First-principles data

When cubic InP (#216) is calculated with RPA@r2SCAN, the E_f is -0.3 eV per atom. Experimentally, InP (F-43m) has a formation enthalpy of -75 kJ/mol, or -0.39 eV/atom (298 K, thermochemical tables).

When CuNa2SbS4 (#38) (under biaxial strain of +3% in the (001) plane) is calculated with r2SCAN, the mean in-plane stress σ∥ (positive = tensile) is 0.981 GPa.

We ran r2SCAN+rVV10 with HSE06 band edges on In(101) on TiO2(110) (brookite structure) and found that its Schottky barrier to the conduction band is 0.34 eV.

We ran r2SCAN+rVV10 on the (130) InMgYTe3 surface (#63) (top layer Mg, then In, from the bulk band edges) and found that its surface electron affinity is 3.2 eV.